Calculated properties

At the r2SCAN level, KNaPdF₆ (space group P312, no. 149) shows a volume of 16.7 Å³ per atom.
According to r2SCAN, EuAl₃CmO₇ (space group Cmm2, no. 35) has a volume of 13.2 Å³ per atom.
According to PBEsol, FeNbF₆ (space group Fm-3m, no. 225) (-0.5% (001) biaxial strain) has a volume of 15.8 Å³ per atom. Measurements on unstrained FeNbF6 (R-3) find a volume of 14.92 Å³/atom (diffraction).
At the HSE06 level, Ag3ZnIn2 (space group P4/mmm) shows a volume of 19.2 Å³ per atom.
At the r2SCAN level, Y₅Rh₄Pd (space group P4/mmm, no. 123) shows a volume of 20.2 Å³ per atom.
According to r2SCAN, MgHfRhGa (space group F-43m) has a volume of 16.7 Å³ per atom.
At the SevenNet-0 (machine-learned potential) level, TaNi₂Si₂ (space group I4/mmm, no. 139) (at 10 GPa) shows a volume of 12.5 Å³ per atom.
According to r2SCAN, Ag₃AuC₄N₄S₄ (space group Pm, no. 6) has a volume of 20.1 Å³ per atom.